DFT results

K2CrTe3O12 (C2/m, monoclinic)
functional: r2SCAN shifted to the HSE06 gap
calculated E_onset − E_g: 0.20 eV
photon energy at which the direct absorption coefficient reaches 10 μm⁻¹: 2.74 eV
linear absorption coefficient (direct transitions, 589 nm): 0.00 per μm
ideal solar cell efficiency for a 0.5 μm thick absorber with direct absorption only: 7.9 %

CuZn3Al12 (P4/mmm)
functional: r2SCAN
bare Drude plasma energy: 10.72 eV
minimum Drude plasma frequency over polarization directions: 10.39 eV
lowest bulk plasmon energy: 15.79 eV
−ε_1/ε_2 at 633 nm: 0.81
solar absorptance α_s (opaque): 12 %
daylight transmission at 10 nm thickness: 8 %

As8Te9 (R-3m, rhombohedral), holes
functional: HSE06+SOC
thermoelectric power at 600 K and a carrier density of 1e+18 cm⁻³: -44 uV/K
thermoelectric power at 600 K and a carrier density of 1e+19 cm⁻³: -31 uV/K
thermoelectric power at 600 K and a carrier density of 1e+20 cm⁻³: 77 uV/K
thermoelectric power at 600 K and a carrier density of 1e+21 cm⁻³: 58 uV/K

high-pressure clinoenstatite (MgSiO3) (C2/c)
functional: r2SCAN shifted to the HSE06 gap
long-wavelength index of refraction: 1.64
ion-clamped dielectric constant: 2.69
n(589 nm): 1.65
long-wavelength birefringence: 0.008
refractive-index anisotropy at 589 nm: 0.008
Abbe number V_d: 82
measured: MgSiO3 (enstatite (orthorhombic), Pbca): size of the birefringence = 0.009; MgSiO3 (Pbca): electronic permittivity = 2.69 (along b, 60 K, polarised infrared reflectance); MgSiO3 (clinoenstatite, P21/c): refractive index = 1.66 (at 589 nm)

CuAlP2Se6 (R3)
functional: r2SCAN+rVV10
compression modulus: 31 GPa

dicobalt silicide (Fm-3m, cubic)
functional: LDA
density of states within about 0.4 eV of the Fermi energy: 1.496 states/eV per atom

Y5BiSb4 (R-3m, rhombohedral)
functional: HSE06
calculated E_g^SOC: 0.00 eV

MgxZn1−xO (x = 0.1875)/ZnO heterojunction, strained to Cd0.125Zn0.875O (0001)
functional: HSE06+SOC
E_c(second layer) - E_c(first layer): -0.268 eV
calculated band gap of the first layer: 2.866 eV
calculated band gap of the second layer: 2.479 eV

Ba2AuP (Fm-3m)
functional: PET-OMat-S (machine-learned potential)
longitudinal sound velocity v_l (polycrystalline): 3.034 km/s
polycrystalline transverse sound velocity: 1.669 km/s
Debye temperature from elastic constants: 175.4 K

YThCrCoSi4 (011) surface (Pmmn, orthorhombic)
functional: r2SCAN
E_vac − E_F: 3.39 eV

BaAg2GeSSe3 (P1), -2% uniaxial strain along [100]
functional: r2SCAN
strain-induced change in total energy: 1.377 meV atom⁻¹
σ_uniaxial (tensile > 0): -0.830 GPa

Cd4TeSe3 (R3m, rhombohedral), 300 K
functional: r2SCAN+rVV10
cubic-to-harmonic force ratio in percent at classical thermal displacements: 24
100 × τ_4ph⁻¹/τ_total⁻¹ for heat-carrying modes: 33
percentage of κ_lat carried by phonon coherences: 4

BiI3-type vanadium(III) bromide
functional: r2SCAN+rVV10
interlayer sliding barrier: 1.13 meV Å⁻²
interlayer sliding barrier (at the harder gap if there are two): 1.13 meV Å⁻²

Nb3Mo5 (Imm2, orthorhombic)
functional: HISS
calculated bandgap: 0.00 eV

ZrS2I2 (P-1, triclinic), freestanding sheet, 2 layers thick
functional: r2SCAN+D3(BJ)
cleavage energy E_cl: 0.22 J/m²

manganese(III) metaphosphate (Pccn, orthorhombic)
functional: r2SCAN+U
remark: has imaginary modes; without LO-TO splitting
highest optical phonon frequency at Γ: 1331 cm^-1

Gd3Y13O24 (C2), at 300 K
functional: r2SCAN
lattice thermal conductivity: 10 W/m-K
monoisotopic lattice thermal conductivity: 10 W/m-K
κ_lat (grain size 100 nm): 4.8 W/m-K
lattice thermal diffusivity: 4.6 mm²/s
constant-volume heat capacity: 2.24 MJ/(m³ K)
anharmonic linewidth/frequency (heat-capacity-weighted, %): 1.4

L12 TiCo3 (Pm-3m), -2.4% biaxial strain in the (110) plane
functional: LDA
largest local spin magnetic moment μ_spin: 0.189 μB

glassy Si0.79B0.21O1.286N0.406
functional: r2SCAN+rVV10
remark: a learned potential made the glass; the cells have voids
v_L: 6.51 km/s
transverse sound velocity: 3.76 km/s

PbBi2Te2Se2 (R-3m, rhombohedral)
functional: r2SCAN+SOC
r²SCAN bandgap including SOC: 0.16 eV

Ir5PdAl6 (Cmmm)
functional: r2SCAN
interband part of Im ε(ω) at a photon energy of 3 eV: 11
interband part of Im ε(ω) at a photon energy of 5 eV: 7.0

NiAs-type niobium monosulfide (P63/mmc, hexagonal)
functional: HSEsol
calculated bandgap: 0.00 eV

LuPdAs (P-62m, hexagonal)
functional: r2SCAN
ρλ product along the least favorable axis: 152 ×10⁻¹⁶ Ω m²

Ba2SrCaPt (P4/mmm)
functional: r2SCAN
interband part of Im ε(ω) at a photon energy of 0.5 eV: 31
interband part of Im ε(ω) at a photon energy of 0.75 eV: 29
interband part of Im ε(ω) at a photon energy of 1 eV: 29
interband part of Im ε(ω) at a photon energy of 1.25 eV: 20
interband part of Im ε(ω) at a photon energy of 1.5 eV: 15
interband part of Im ε(ω) at a photon energy of 2 eV: 5.8